First-principles data

According to SevenNet-l3i5 (machine-learned potential), trigonal Sc2O2Se in P-3m1 (ε_[0001] = -3%, uniaxial) has a volume of 15 Å³/atom.
According to HSE06, CoAlGe in P4/nmm has a volume of 14 Å³/atom.
At the r²SCAN+U+rVV10 level, Sr2CuCl6 in P21/c shows a volume of 24 Å³/atom.
According to r2SCAN, trigonal rubidium lanthanum scandium sulfide Rb2LaScS4 in P-3m1 has a volume of 28 Å³/atom.
According to r²SCAN+rVV10, orthorhombic barium chromium telluride BaCrTe3 in Pbcm has a volume of 31 Å³/atom.
At the r2SCAN level, In3Ga3PSb5 in Pm (+2.4% uniaxial strain along [001]) shows a volume of 31 Å³/atom.
At the r2SCAN level, orthorhombic CsPbPO4 in Pnma shows a volume of 18 Å³/atom.
According to r²SCAN+rVV10, monoclinic silver zinc aluminum telluride AgZnAlTe3 in Cm has a volume of 30 Å³/atom.
At the SG4 level, orthorhombic InZn intermetallic in Pmmn shows a volume of 20 Å³/atom.
According to r2SCAN, K4SiCN4 in C2/m has a volume of 20 Å³/atom.
At the r2SCAN level, tetragonal copper zinc aluminum sulfide CuZn2AlS4 in I-42m shows a volume of 19 Å³/atom.
According to r2SCAN, trigonal cesium strontium iridium hydride CsSrIrH6 in P312 has a volume of 18 Å³/atom.
According to BEEF-vdW, tetragonal Pt2Cu5Ni intermetallic in I4/mmm has a volume of 13 Å³/atom.
According to r2SCAN, hexagonal Sr5Al6 intermetallic in P-6m2 has a volume of 29 Å³/atom.
At the r2SCAN level, tetragonal cesium rubidium copper fluoride CsRbCu2F8 in I-4 shows a volume of 16 Å³/atom.
According to LDA, orthorhombic ordered Mg0.5Zn0.5O in Pmmn ((100)-plane biaxial strain: -0.75%) has a volume of 9 Å³/atom.
According to PET-OMat-S (machine-learned potential), monoclinic cesium molybdenum oxide CsMoO3 in P2_1/m has a volume of 26 Å³/atom.
According to MACE-MPA-0 (machine-learned potential), tetragonal CaCoSn intermetallic in P4/nmm has a volume of 22 Å³/atom.
At the PBEsol level, Z-phase TaCrN in P4/nmm ((001)-plane biaxial strain: -1.5%) shows a volume of 11 Å³/atom.
According to r²SCAN+rVV10, trigonal Gd2GeI2 in P-3m1 has a volume of 33 Å³/atom.
At the r2SCAN level, FeAsSe in P21 shows a volume of 16 Å³/atom.
According to SevenNet-l3i5+D3(BJ) (machine-learned potential), CaSc2O4 in Fd-3m has a volume of 13 Å³/atom. Experimentally, CaSc2O4 (Pnma) has a volume of 11.80 Å³/atom (diffraction).
At the r2SCAN level, tetragonal Ir5Sn7 intermetallic in I4mm shows a volume of 20 Å³/atom.
According to r2SCAN, monoclinic gold aluminum tungsten oxide AuAlWO6 in Pc has a volume of 11 Å³/atom.